First-principles data

| Crystal | Space group | System | Method | V/N [Å^3/atom] | experiment |
|---|---|---|---|---|---|
| kesterite CZTSe | I-4 | +1% equibiaxial strain in (100) | r2SCAN+rVV10 | 22.9 | unstrained Cu2ZnSnSe4 (I-42m): volume = 22.93 Å³/atom (diffraction) |